At the PBEsol+DMFT at 600 K, paramagnetic level, Li2CoO3 (space group C2/m) (double counting: following, kelvin: 600) shows an energy gap from paramagnetic DMFT of 0.0 eV, a largest long-time local moment (z component, paramagnetic DMFT) of 1.0 μ_B and a maximum root-mean-square z component of the instantaneous local moment in DMFT of 1.55 μ_B.
According to DFT (PBEsol), NbV2Al (space group Fm-3m) has an average volume per atom of 15 Å3/atom.
According to PET-OMAD-S+D3(BJ) (machine-learned potential), a two-dimensional (2D) nanosheet of ZrSn$_3$Se$_8$ (space group P$\bar{3}$m1) (2 monolayers) has a cleavage energy E$_{cl}$ of 0.6 J m-2.
According to DFT (PBEsol), 3C-GeC (+2% (001) biaxial strain) has a crystal density of 5.766 g cm⁻³, a mean nearest-neighbour distance of 1.993 Å, a minimum first-shell distance around Ge of 1.993 Å, a distance from Ge to its farthest first-shell neighbor of 1.993 Å and a perpendicular strain ε$_⊥$ along the (001) normal of -1.415 %.
At the r2SCAN+rVV10 level, K$_3$Au$_3$BiSb (space group R3m) shows an E$_{form}$ of -0.5 eV atom⁻¹.
At the r2SCAN meta-GGA level, ZrTiO4 (space group Pca21) shows a crystal density of 5.15 g cm⁻³, a decomposition energy ΔE$_d$ (compound minus competing phases) of 8 meV per atom and a crystal binding energy relative to isolated atoms of 7.15 eV atom⁻¹. In experiments on ZrTiO4 (orthorhombic, Pbcn), the density is 5.15 g/cm³ (theoretical density from unit cell).
According to HSE06 hybrid DFT, KInSbH (space group P3m1) has a calculated minimum direct band gap of 1.37 eV.
At the r2SCAN meta-GGA level, HfMnFeIn (space group F$\bar{4}$3m) (remark: the magnetic order is undecided) shows a largest atom-resolved magnetic moment of 3.68 μ_B, a spontaneous magnetization of 0.78 T, a magnitude of the spin polarization at the Fermi level of 33 % and an E(lowest non-FM order) − E(FM) of -4 meV per magnetic atom.
At the r2SCAN meta-GGA level, CuTeCl$_6$ (space group C2) shows a largest atom-resolved magnetic moment of 0.58 μ_B, a spontaneous magnetization of 0.00 T and an E(lowest non-FM order) − E(FM) of -1 meV per magnetic atom.
At the r2SCAN meta-GGA level, BiPaO$_4$ (space group I4$_1$/amd) shows a crystal density of 10.21 g cm⁻³, a decomposition energy ΔE$_d$ (compound minus competing phases) of -75 meV per atom and a crystal binding energy relative to isolated atoms of 6.17 eV atom⁻¹.
At the r2SCAN+U level, CrTaV2O6 (space group R3) shows an average volume per atom of 11 Å3/atom.
According to r2SCAN+U, Rb$_3$ScCl$_6$ (space group R$\bar{3}$m) (treated as non-magnetic) has a crystal density of 2.42 g cm⁻³.
At the DFT (PBE) level, BiSI (space group Pnma) shows an average volume per atom of 35 Å3/atom. Measurements on it find a volume of 29.62 Å³/atom (diffraction).
According to PBE+D3(BJ), Cd$_4$Se$_3$S (space group P$\bar{4}$3m) (remark: doubtful: it includes the strain energy of another functional's geometry) has a mixing energy relative to CdS and CdSe in the F$\bar{4}$3m structure of 3.628 meV per atom.
At the DFT-LDA level, Nb$_2$Te (space group P4/mmm) shows an E$_{form}$ of -0.3 eV atom⁻¹.
At the r2SCAN meta-GGA level, TiWPtCu (space group P4mm) shows a product of resistivity and electron mean free path in the ab plane of 8.921 10⁻¹⁶ Ω m² and a ρ$_{0λ}$ along c of 18.22 10⁻¹⁶ Ω m².